First-principles data

When ZnGeN2 (alloy, P63mc) is measured, the electron mobility is 17 cm²/(V s) (film, 295 K, Hall mobility, Hall effect). When zinc germanium nitride (ZnGeN2) (R-3m) (under biaxial strain of -1.2% in the (0001) plane) is calculated with PBEsol on HSE06 bands + SOC, the electron mobility at 300 K (mean over directions) is 238.0 cm²/(V s), the electron mobility at 300 K (in the strained plane, on average) is 249.7 cm²/(V s), the electron mobility at 300 K (normal to the strained plane) is 214.7 cm²/(V s), the hole mobility at 300 K (mean over directions) is 64.11 cm²/(V s), the hole mobility at 300 K (in the strained plane, on average) is 53.12 cm²/(V s) and the hole mobility at 300 K (normal to the strained plane) is 86.07 cm²/(V s).
When B2PSb (R3m) (+1% biaxial strain in the (0001) plane) is calculated with PBEsol on HSE06 bands + SOC, the electron mobility at 300 K (mean over directions) is 491.7 cm²/(V s), the electron mobility at 300 K (in the strained plane, on average) is 510.1 cm²/(V s) and the electron mobility at 300 K (normal to the strained plane) is 455.1 cm²/(V s).
When mercury dihydride (HgH2) (P4_2/mnm) is calculated with PBEsol on HSE06 bands + SOC (remark: doubtful), the electron mobility at 300 K (mean over directions) is 84.78 cm²/(V s), the electron mobility at 300 K (in the basal plane) is 53.21 cm²/(V s), the electron mobility at 300 K (along c) is 147.9 cm²/(V s), the hole mobility at 300 K (mean over directions) is 13.71 cm²/(V s), the hole mobility at 300 K (in the basal plane) is 19.57 cm²/(V s) and the hole mobility at 300 K (along c) is 2.006 cm²/(V s).
When ZnSe (F-43m) is measured, the electron mobility is 600 cm²/(V s) (295 K) and the hole mobility is 28 cm²/(V s) (zincblende, 300 K, intrinsic). We ran PBEsol on HSE06 bands + SOC on zinc-blende ZnSe (F-43m) and found that its electron mobility at 300 K (mean over directions) is 795.8 cm²/(V s) and its hole mobility at 300 K (mean over directions) is 76.77 cm²/(V s).
When Zn2STe (P-4m2) is calculated with PBEsol on HSE06 bands + SOC, the electron mobility at 300 K (mean over directions) is 525.4 cm²/(V s), the electron mobility at 300 K (in the basal plane) is 503.8 cm²/(V s), the electron mobility at 300 K (along c) is 568.7 cm²/(V s), the electron mobility at 300 K (in the strained plane, on average) is 503.8 cm²/(V s), the electron mobility at 300 K (normal to the strained plane) is 568.7 cm²/(V s) and the hole mobility at 300 K (mean over directions) is 184.6 cm²/(V s).
When zinc silicon nitride (ZnSiN2) (R-3m) (under biaxial strain of -1% in the (11-20) plane) is calculated with PBEsol on HSE06 bands + SOC, the electron mobility at 300 K (mean over directions) is 160.2 cm²/(V s), the electron mobility at 300 K (in the strained plane, on average) is 161.1 cm²/(V s), the electron mobility at 300 K (normal to the strained plane) is 158.5 cm²/(V s), the hole mobility at 300 K (mean over directions) is 65.57 cm²/(V s), the hole mobility at 300 K (in the strained plane, on average) is 76.09 cm²/(V s) and the hole mobility at 300 K (normal to the strained plane) is 44.52 cm²/(V s).
Measurements on unstrained BP (F-43m) find an electron mobility of 40 cm²/(V s) (300 K). Measurements on unstrained BP (sphalerite, low-temperature, F-43m) find a hole mobility of 70 cm²/(V s) (298 K). When cubic boron phosphide (under biaxial strain of +1.5% in the (110) plane) is calculated with PBEsol on HSE06 bands + SOC, the electron mobility at 300 K (mean over directions) is 1549 cm²/(V s), the electron mobility at 300 K (in the strained plane, on average) is 1697 cm²/(V s), the electron mobility at 300 K (normal to the strained plane) is 1253 cm²/(V s), the hole mobility at 300 K (mean over directions) is 3094 cm²/(V s), the hole mobility at 300 K (in the strained plane, on average) is 1899 cm²/(V s) and the hole mobility at 300 K (normal to the strained plane) is 5484 cm²/(V s).
We ran PBEsol on HSE06 bands + SOC on MgZnO2 (R-3m) (ε_[1-100] = -0.8%, uniaxial) and found that its electron mobility at 300 K (mean over directions) is 233.0 cm²/(V s), its electron mobility at 300 K (along the stress) is 225.2 cm²/(V s) and its electron mobility at 300 K (across the stress, on average) is 236.9 cm²/(V s).
As measured, unstrained AlSb (ZnS type, F-43m) has an electron mobility of 200 cm²/(V s). As measured, unstrained AlSb (cubic, F-43m) has a hole mobility of 420 cm²/(V s) (300 K). When B3 aluminum antimonide (ε_[111] = +2.25%, uniaxial) is calculated with PBEsol on HSE06 bands + SOC, the electron mobility at 300 K (mean over directions) is 216.2 cm²/(V s), the electron mobility at 300 K (along the stress) is 320.5 cm²/(V s), the electron mobility at 300 K (across the stress, on average) is 164.1 cm²/(V s), the hole mobility at 300 K (mean over directions) is 948.4 cm²/(V s), the hole mobility at 300 K (along the stress) is 294.8 cm²/(V s) and the hole mobility at 300 K (across the stress, on average) is 1275 cm²/(V s).
When unstrained ZnO (adamantine, P63mc) is measured, the electron mobility is 200 cm²/(V s) (300 K, Hall mobility). We ran PBEsol on HSE06 bands + SOC on zinc oxide (ZnO) (F-43m) (ε_[001] = +1%, uniaxial) and found that its electron mobility at 300 K (mean over directions) is 313.6 cm²/(V s), its electron mobility at 300 K (along the stress) is 312.6 cm²/(V s) and its electron mobility at 300 K (across the stress, on average) is 314.1 cm²/(V s).
In the lab, CdTe (F-43m) shows an electron mobility of 1100 cm²/(V s) (300 K) and a hole mobility of 104 cm²/(V s) (zincblende). When zinc-blende CdTe (F-43m) is calculated with PBEsol on HSE06 bands + SOC, the electron mobility at 300 K (mean over directions) is 1282 cm²/(V s) and the hole mobility at 300 K (mean over directions) is 102.0 cm²/(V s).
We ran PBEsol on HSE06 bands + SOC on ZrPtGe (F-43m) and found that its electron mobility at 300 K (mean over directions) is 66.12 cm²/(V s), its electron mobility at 300 K (in the strained plane, on average) is 66.12 cm²/(V s), its electron mobility at 300 K (normal to the strained plane) is 66.12 cm²/(V s), its hole mobility at 300 K (mean over directions) is 181.5 cm²/(V s), its hole mobility at 300 K (in the strained plane, on average) is 181.5 cm²/(V s) and its hole mobility at 300 K (normal to the strained plane) is 181.5 cm²/(V s).
Experiment gives unstrained InP (F-43m) a hole mobility of 200 cm²/(V s) (300 K, handbook's upper value for pure samples). Experiment gives unstrained InP (sphalerite, F-43m) an electron mobility of 4600 cm²/(V s) (298 K). When cubic indium phosphide (F-43m) (ε_[111] = +2.4%, uniaxial) is calculated with PBEsol on HSE06 bands + SOC, the electron mobility at 300 K (mean over directions) is 3919 cm²/(V s), the electron mobility at 300 K (along the stress) is 4109 cm²/(V s), the electron mobility at 300 K (across the stress, on average) is 3823 cm²/(V s), the hole mobility at 300 K (mean over directions) is 210.6 cm²/(V s), the hole mobility at 300 K (along the stress) is 88.10 cm²/(V s) and the hole mobility at 300 K (across the stress, on average) is 271.9 cm²/(V s).
In experiments on unstrained CdS (P63mc), the hole mobility is 0.005 m²/(V s) (300 K, pure). In experiments on unstrained CdS (sphalerite, F-43m), the electron mobility is 20 cm²/(V s). When zinc-blende cadmium sulphide (F-43m) (under biaxial strain of -1.2% in the (001) plane) is calculated with PBEsol on HSE06 bands + SOC, the electron mobility at 300 K (mean over directions) is 385.4 cm²/(V s), the electron mobility at 300 K (in the strained plane, on average) is 384.6 cm²/(V s), the electron mobility at 300 K (normal to the strained plane) is 387.1 cm²/(V s), the hole mobility at 300 K (mean over directions) is 35.31 cm²/(V s), the hole mobility at 300 K (in the strained plane, on average) is 36.31 cm²/(V s) and the hole mobility at 300 K (normal to the strained plane) is 33.30 cm²/(V s).
In the lab, ZnS (phase not stated) shows an electron mobility of 165 cm²/(V s) (300 K, undoped). In the lab, unstrained ZnS (β, zincblende, F-43m) shows a hole mobility of 10 cm²/(V s). When 2H-zinc sulphide (under biaxial strain of -2% in the (0001) plane) is calculated with PBEsol on HSE06 bands + SOC, the electron mobility at 300 K (mean over directions) is 489.8 cm²/(V s), the electron mobility at 300 K (in the strained plane, on average) is 461.8 cm²/(V s), the electron mobility at 300 K (normal to the strained plane) is 545.6 cm²/(V s), the hole mobility at 300 K (mean over directions) is 49.25 cm²/(V s), the hole mobility at 300 K (in the strained plane, on average) is 56.70 cm²/(V s) and the hole mobility at 300 K (normal to the strained plane) is 34.36 cm²/(V s).
As measured, BN (F-43m) has an electron mobility of 200 cm²/(V s) (zincblende, n-type, highest achieved, donor density 6e16 cm-3) and a hole mobility of 500 cm²/(V s) (cubic, 5e+18 carriers per cm³, Hall mobility, p-type). We ran PBEsol on HSE06 bands + SOC on c-boron nitride and found that its electron mobility at 300 K (mean over directions) is 1145 cm²/(V s), its electron mobility at 300 K (in the strained plane, on average) is 1145 cm²/(V s), its electron mobility at 300 K (normal to the strained plane) is 1145 cm²/(V s), its hole mobility at 300 K (mean over directions) is 344.7 cm²/(V s), its hole mobility at 300 K (in the strained plane, on average) is 344.7 cm²/(V s) and its hole mobility at 300 K (normal to the strained plane) is 344.7 cm²/(V s).
When AlBN2 (P-4m2) (under biaxial strain of +4.5% in the (001) plane) is calculated with PBEsol on HSE06 bands + SOC, the electron mobility at 300 K (mean over directions) is 340.0 cm²/(V s), the electron mobility at 300 K (in the strained plane, on average) is 387.5 cm²/(V s) and the electron mobility at 300 K (normal to the strained plane) is 245.2 cm²/(V s).
When AlB3N4 (P-43m) is calculated with PBEsol on HSE06 bands + SOC, the electron mobility at 300 K (mean over directions) is 745.6 cm²/(V s) and the hole mobility at 300 K (mean over directions) is 142.5 cm²/(V s).
When AlInN2 (R-3m) is calculated with PBEsol on HSE06 bands + SOC, the electron mobility at 300 K (mean over directions) is 1082 cm²/(V s), the electron mobility at 300 K (in the basal plane) is 1027 cm²/(V s), the electron mobility at 300 K (along c) is 1193 cm²/(V s), the hole mobility at 300 K (mean over directions) is 74.34 cm²/(V s), the hole mobility at 300 K (in the basal plane) is 52.51 cm²/(V s) and the hole mobility at 300 K (along c) is 118.0 cm²/(V s).